## LaS3Sc (#62)
r²SCAN results
heat capacity per unit mass at constant volume and 298 K: 0.408 J/g·K

## CaPb2S3 (#71)
HSE results
calculated smallest direct band-gap energy Eg,dir: 1.99 eV
calculated E_gap with SO coupling: 1.27 eV
calculated smallest same-k valence-to-conduction gap with SOC: 1.27 eV

## film of Au3Mo on HfO2
r²SCAN results
remark: a learned potential made the glass
metal work function after separation from the dielectric: 4.784 eV
W_sep (unrelaxed): 0.847 J/m^2

## CaGe6Mn6 (#191)
r²SCAN results
principal EFG component Vzz at the Ca site: -1.17 ×10²¹ V/m²
ηQ(Ca): 0.00
unsigned quadrupole coupling constant (QCC) of Ca: 1.15 MHz
highest nuclear quadrupole resonance frequency of calcium: 0.246 MHz
principal EFG component Vzz at the Mn site: -4.75 ×10²¹ V/m²
ηQ(Mn): 0.61

## Ba2YGaTe5 (Cmc21), on the r2SCAN+rVV10 structure
PBEsol-1/2 results
calculated electronic band gap: 1.19 eV
experiment: band gap = 1.08 eV (powder, diffuse reflectance)

## OsSbSe (#14)
G0W0@r²SCAN (with r²SCAN's spin-orbit coupling added) results
minimum vertical band gap from one-shot GW with spin-orbit coupling: 1.54 eV
calculated direct QP gap minus fundamental QP gap (G_0W_0, SOC included): 0.17 eV

## Si32Ge25Se43 glass
r²SCAN+rVV10 results
remark: a learned potential made the glass
mass density ρm: 3.90 g/cm3

## Fe6NiPt (Cmmm)
r²SCAN with spin–orbit coupling results
orbital magnetic moment of nickel with spins along c: 0.057 μ_B
μ_orb of Ni (spins ∥ b): 0.058 μ_B

## Ir2La3PtZn3 (#189)
r²SCAN results
colour parameter L*: 79
a* value: 2
b*: 2
chroma C*: 3

## ErO3Pr (#62)
r²SCAN results
crystallographic density Dx: 8.06 g/cm3
energy relative to the most stable decomposition products: 13 meV/atom

## In3O2Y6 (#139)
HSE results
B0: 68 GPa

## Ca5MgZn2 (#140)
r²SCAN results
bare conduction-electron plasma energy Ep: 3.36 eV
position of the lowest plasmon resonance: 10.05 eV
quasi-static Q_LSPR (−ε1/ε2) at 633 nm: 2.1
solar energy absorption of an opaque layer: 22 %
luminous transmittance of a 10 nm thick film: 55 %
energy width ΔE of the hyperbolic window: 0.00 eV

## Bi4V2O11 (P-1), Ge substituting for Bi (site 1 of 2), 1 in 8
PBE0 results
calculated widest DOS gap near the Fermi level EF: 3.148 eV
calculated energy separation between the highest filled and lowest empty states: 3.148 eV
total magnetic moment per cell: 1 μ_B
maximum local spin moment: 0.756 μ_B

## Cl6KNa2Y (#146)
r²SCAN results
remark: doubtful
electron effective mass: 5.76 m₀

## PtSrZn2 (#62)
r²SCAN results
n(Pt 5d) per atom summed over filled states: 9.4
DOS-weighted average of E − EF over occupied Pt 5d states: -3.34 eV
n(Zn 3d) per atom summed over filled states: 10
DOS-weighted average of E − EF over occupied Zn 3d states: -7.41 eV

## Sc3Se4 (#65)
r²SCAN results
distance between the nearest scandium and selenium atoms: 2.68 angstrom

## BInMgO4 (#62)
r²SCAN+U, scaled to measurement results
r2SCAN+U-derived photon energy of Mn(II) emission: 1.85 eV

## CoIr2La6Pt (#146)
r²SCAN results
n(Ir 5d) per atom summed over filled states: 8.0
DOS-weighted average of E − EF over occupied Ir 5d states: -2.72 eV
n(Pt 5d) per atom summed over filled states: 8.9
DOS-weighted average of E − EF over occupied Pt 5d states: -3.72 eV

## AlN4Sc3 (#166), +1% biaxial strain in the (0001) plane
r²SCAN results
volume per atom: 10.8 Å3/atom

## Ni2SbTe2 (P63/mmc)
r²SCAN+rVV10 results
σ_abs/V for a small spherical nanoparticle in water at λ = 400–700 nm: 15 μm²/μm³
σ_abs/V for a small spherical nanoparticle in water at λ = 700–1350 nm: 5.0 μm²/μm³

## Ba6S2SeTe3 (#12), selenium monovacancy
r²SCAN+rVV10 with HSE06 band edges results
remark: further charges may be stable
ZPL position for electron capture by a center of charge +2: 1.30 eV
reorganization energy for electron capture by the q = +2 defect: 0.38 eV
avg. phonon energy (e⁻ capture at q = +2): 14 meV
lower bound to the Huang-Rhys S factor for electron capture at a centre in charge state +2: 27.4
classical activation energy for non-radiative electron capture by a centre of charge +2: 0.56 eV
PL peak position for radiative electron capture by the +2 charge state: 0.92 eV

## Sc2FeGe2 (Pbam)
HSE results
calculated electronic band gap: 0.00 eV

## AgBa3Rh (#11)
r²SCAN results
volume per atom: 39.9 Å3/atom

## Br6HfKNa (#163)
r²SCAN+rVV10 results
distance to the convex hull: 28 meV/atom
crystal binding energy relative to isolated atoms: 3.69 eV per atom
crystallographic density Dx: 3.96 g/cm3
E_form (SOC): -1.724 eV per atom